Calculated properties

With PBE, we obtain for BaZn2P2 (P-3m1) a volume of 22 Å³ per atom. In the lab, BaZn2P2 (I4/mmm) shows a volume of 21.37 Å³/atom (diffraction).

With r2SCAN+rVV10, we obtain for InSn2Cl5 (C2/m) a volume of 29 Å³ per atom.